Computed values

Formula & Space group & experiment & Method & Remark & Result \\
\hline
LiFeF4 & I-4 & - & r2SCAN+U & - & density 1.59 g cm⁻³; ΔE vs. competing phases 153 meV/atom \\
InAgAc$_2$ & P4/mmm & - & DFT-r2SCAN & - & density 8.57 g cm⁻³; crystal binding energy relative to isolated atoms 3.49 eV atom⁻¹; density of states at the Fermi level 0.92 per eV per atom \\
Co$_4$Rb$_3$O$_8$ & P$\bar{4}$ & - & r2SCAN+U & - & average volume per atom 17.2 A^3/atom \\
PbP$_2$O$_6$ & P$\bar{1}$ & PbP2O6 (P21/c): volume = 13.91 Å³/atom (diffraction) & r2SCAN+rVV10 & - & average volume per atom 13.9 A^3/atom \\
Cs2SeCl6 & Fm-3m & - & DFT (LDA) & - & TDDFT absorption depth at 30.4 nm 166.5 nm; TDDFT absorption depth at 58.4 nm 10.3 nm; TDDFT reflectance at 30.4 nm 0.40 %; TDDFT reflectance at 58.4 nm 14.1 %; absorption length ratio L$_{abs}$(30.4 nm)/L$_{abs}$(58.4 nm) 16.2 \\
GaPt$_5$Mn$_4$ & Amm2 & - & DFT-PBE & - & average volume per atom 14.7 A^3/atom \\
scandium orthoaluminate & C2/m & - & mBJ & doubtful & electron effective mass 1.81 m_0 \\
K2NiF4-type MnSr$_2$O$_4$ & - & Néel temperature = 170 K (K2NiF4 type, neutron diffraction) & r2SCAN+U fit to orders, Monte Carlo & - & antiferromagnetic ordering temperature T_N by total-energy mapping 69 K \\
Pb2SnGe & P-4m2 & - & DFT (LDA) & - & lowest zone-center optical phonon frequency (negative if imaginary) 22.65 cm-1 \\
SnSiGe$_2$ & P3m1 & - & DFT-HSE06 & - & calculated bandgap 0.00 eV \\
CaZn2 & Imma & - & DFT-PBEsol & - & phonon contribution to the resistivity at T = 300 K along the best-conducting axis 17.82 μΩ·cm; resistivity anisotropy ρ$_{max}$/ρ$_{min}$ 1.33; Ziman resistivity ρ$_e$-ph at T = 77 K 3.76 μΩ·cm; temperature coefficient of the phonon-limited resistivity at 300 K 0.35 % per K; Drude scattering time τ at 300 K 11.2 fs; Drude plasma frequency ω$_p$ from PBEsol 4.59 eV \\
1T-iron dichloride & P$\bar{3}$m1 & FeCl2 (R-3m): cohesive energy = 3.47 eV per atom (heats of formation); FeCl2 (lawrencite, R-3m): density = 3.16 g/cm³ (specific gravity) & r2SCAN+rVV10 & - & density 3.33 g cm⁻³; ΔE vs. competing phases -96 meV/atom; crystal binding energy relative to isolated atoms 3.66 eV atom⁻¹ \\
rock-salt MgSe & Fm-3m & formation enthalpy = -272 kJ/mol (NaCl type (B1), 298 K) & PET-OMAD-S (machine-learned potential) & - & formation energy -1.27 eV atom⁻¹ \\
SrLiN & P6$_3$/mmc & - & r2SCAN+rVV10 & - & net magnetization 0.00 μB/atom \\
Ca$_5$N & P$\bar{3}$m1 & - & DFT-r2SCAN & - & net magnetization 0.00 μB/atom \\
NO$_2$H$_3$F$_4$ & C2/m & - & rev-vdW-DF2 & - & density 1.84 g cm⁻³; ΔE vs. competing phases 22 meV/atom \\